Simulation summary

Pd1 Rh1 (#166) was studied in r²SCAN, where its bulk modulus equals 226 GPa. When Rh0.5Pd0.5 (fcc solid solution, Fm-3m) is measured, the bulk modulus is 223 GPa (300 K, synchrotron XRD in diamond anvil cell). Cs2CaCl4 (I4/mmm) was studied in r2SCAN+rVV10, where its electrons per atom (filled shells, Cs 5p) equals 6.0, its band centre from the valence band top (filled shells, Cs 5p) equals -5.87 eV, its electrons per atom (filled shells, Cl 3p) equals 5.8 and its band centre from the valence band top (filled shells, Cl 3p) equals -0.79 eV.